[r2SCAN meta-GGA] Rh3Pt5 (P4/mmm): mean interband ε2 from 800 to 2500 nm = 85
[OFR2] Ca2ZnNi2 (Immm), -0.8% biaxial strain in the (100) plane: volume = 18.4 Å³ per atom
[r2SCAN meta-GGA] La4Ni3Au (Pmm2): formation energy = -0.40 eV per atom
[r2SCAN+rVV10] LiTl2HgCl5 (Cmc2_1): energy above hull = 24 meV/atom, cohesive energy = 2.80 eV/atom, density = 5.60 g/cm³, formation energy with spin-orbit coupling = -1.243 eV/atom
[r2SCAN+rVV10] SrLaAuSe3 (P21/m): nearest neighbours (Au–Se) = 2.63 Å, nearest neighbours (La–Se) = 2.98 Å, nearest neighbours (Sr–Se) = 3.13 Å
[r2SCAN + spin-orbit coupling] magnesium hexafluorostannate (R-3), conduction electrons: Seebeck coefficient at 600 K (doping 1e+18 per cm³) = -532 μV/K, Seebeck coefficient at 600 K (doping 1e+19 per cm³) = -335 μV/K, Seebeck coefficient at 600 K (doping 1e+20 per cm³) = -154 μV/K, Seebeck coefficient at 600 K (doping 1e+21 per cm³) = -42 μV/K
[optPBE-vdW] TiNi2Si3 (I4/mmm) (remark: doubtful: it includes the strain energy of another functional's geometry): formation energy = -0.45 eV per atom
[r2SCAN+rVV10] C3H7N2O4PS (P2_1/c): electron mass (along b) = 2.3 m_e, electron mass (along c) = 7.2 m_e
[r2SCAN+rVV10] Ba2NiSbN (P4/mmm): colour CIELAB (L*) = 68, colour CIELAB (a*) = 7, colour CIELAB (b*) = 5, colour CIELAB (C*) = 8
[r2SCAN meta-GGA] Ti2NiPdCu2Ga2 (P-4m2): absorption of a small sphere in water (400 to 700 nm) = 12 μm²/μm³, absorption of a small sphere in water (700 to 1350 nm) = 5.3 μm²/μm³
[r2SCAN meta-GGA] α-iron tetraphosphide, temperature: 600 K: lattice thermal conductivity = 16 W/(m K), isotopically pure lattice thermal conductivity = 16 W/(m K), lattice thermal conductivity in 100 nm grains = 10 W/(m K), lattice thermal diffusivity = 5.8 mm²/s, isochoric heat capacity = 2.71 MJ/(m³ K), heat capacity weighted anharmonic linewidth percent of frequency = 0.53
[r2SCAN+rVV10] rock-salt sodium bromide: energy above hull = 0.0 meV/atom, cohesive energy = 3.11 eV/atom, density = 3.33 g/cm³; vs experiment: cohesive energy 581 kJ/mol, or 3.01 eV per atom (heats of formation), density 3.203 g/cm³ (rock salt, 298 K, X-ray density)
[r2SCAN+rVV10] CoNbTe2 (P21/c): plasma frequency = 1.41 eV, rms Fermi velocity = 1.95 ×10⁵ m/s, resistivity times mean free path = 51.5 ×10⁻¹⁶ Ω m², lowest plasma frequency = 0.82 eV, highest plasma frequency = 1.65 eV, resistivity times mean free path along best axis = 37.4 ×10⁻¹⁶ Ω m²
[r2SCAN shifted to the HSE06 gap] RbBa2PuO6 (P21/c): refractive index at 589 nm (at 11° from c) = 2.07, refractive index at 589 nm (along b) = 2.09, refractive index at 589 nm (at 23° from a) = 2.10
[r2SCAN meta-GGA] Ba2PtH6 (Cmce): bulk modulus = 39 GPa
[r2SCAN+rVV10] C13H14Cl2N2Pb (P2_1/m), (10-1) surface, Pb termination above 2 H, from the bulk band edges: surface ionization energy = 5.43 eV
[r2SCAN meta-GGA] Sr3Cu2Sc2O5S2 (I4/mmm): bulk modulus = 100 GPa
[r2SCAN meta-GGA] 2H-SiC (P63mc), -4.5% uniaxial strain along [0001], other dimensions held: mean distance to the nearest neighbour = 1.840 Å, shortest distance from C to its first shell of neighbours = 1.840 Å, longest distance from C to its first shell of neighbours = 1.864 Å
[r2SCAN meta-GGA] P2O5 (Fdd2), self-trapped electron: hopping barrier = 1.52 eV
[r2SCAN meta-GGA] CmP5 (P2_1/m): sizes of spin moments (with spin-orbit coupling, Cm) = 6.65 μB
[DFT (PBEsol)] Pb4CdSnTe6 (P-3m1): lowest optical phonon at the zone centre (negative if imaginary) = 27.78 cm⁻¹, mean lattice thermal conductivity at 300 K = 1.146 W/(m K), lattice thermal conductivity across the c axis at 300 K = 1.093 W/(m K), lattice thermal conductivity along the c axis at 300 K = 1.252 W/(m K), mean lattice thermal conductivity at 300 K with a single isotope of each element = 1.149 W/(m K)
[r2SCAN meta-GGA] MgZnCuInS4 (I-4): mean electronic relative permittivity = 5.954, long-wavelength refractive index (mean over directions) = 2.440
[r2SCANh] Tm4Mo4O11 (Pbam): volume = 12.1 Å³ per atom; vs experiment: volume 12.32 Å³/atom (293 K, diffraction)
[r2SCAN meta-GGA] TaPd2Pt8 (C2/m): mean Bader charge (Ta) = 1.92 e, mean Bader charge (Pd) = 0.10 e, mean Bader charge (Pt) = -0.26 e
[r2SCAN meta-GGA] SrMg4Al (Pmma): elastic constant (C44) = 27.6 GPa, elastic constant (C55) = 18.8 GPa, elastic constant (C66) = 41.8 GPa
[r2SCAN+rVV10] SrYScTe4 (P2/m): mean phonon frequency (Sr) = 107 cm-1, mean phonon frequency (Y) = 134 cm-1, mean phonon frequency (Sc) = 174 cm-1, mean phonon frequency (Te) = 98 cm-1
[r2SCAN meta-GGA] SrRh3Ge2 (P6/mmm): states at the Fermi level = 0.32 per eV per atom
[r2SCAN meta-GGA] sodium beryllate (P2_1/c): bulk over shear modulus = 2.20, longitudinal sound speed = 6.32 km/s, transverse sound speed = 3.36 km/s, mean sound speed = 3.76 km/s, Debye temperature = 493 K, minimum lattice thermal conductivity = 1.4 W/(m K)
[r2SCAN meta-GGA] FeCo2Al3 (P4/mmm): calculated band gap = 0.00 eV
[r2SCAN meta-GGA] V3Zn3N (Fd-3m): volume = 11.9 Å³ per atom
[r2SCAN meta-GGA] AgHfSi2O7 (C2): energy above hull = 63 meV/atom, cohesive energy = 6.17 eV/atom, density = 5.61 g/cm³, formation energy with spin-orbit coupling = -2.672 eV/atom
[r2SCAN+U shifted to the HSE06 gap] AcFeSbO6 (P-31c): refractive index at 589 nm (across c) = 2.27, refractive index at 589 nm (along c) = 2.09